At the DFT-r2SCAN level, Mg2N2Sr in P-3m1, no. 164 (+0.8% biaxial strain in the (0001) plane) shows a hole conductivity effective mass (directional harmonic mean) of 0.543 m_0, a strain energy per atom of 1.190 meV atom⁻¹ and an average in-plane stress (σxx + σyy)/2 (tensile > 0) of 1.770 GPa.
According to MS2, zinc-blende AlAs in F-43m has a hole conductivity effective mass (directional harmonic mean) of 0.285 m_0.
According to DFT-PBEsol, CdTe (+0.5% biaxial strain in the (001) plane) has a hole conductivity effective mass (directional harmonic mean) of 0.132 m_0, a strain energy per atom of 0.172 meV atom⁻¹ and an average in-plane stress (σxx + σyy)/2 (tensile > 0) of 0.198 GPa. When unstrained CdTe (F-43m) is measured, the hole mass is 0.72 mₑ (of the heavy hole).
According to rVV10, GeS4Sn in P-3m1, no. 164 (remark: doubtful) has a hole conductivity effective mass (directional harmonic mean) of 0.782 m_0.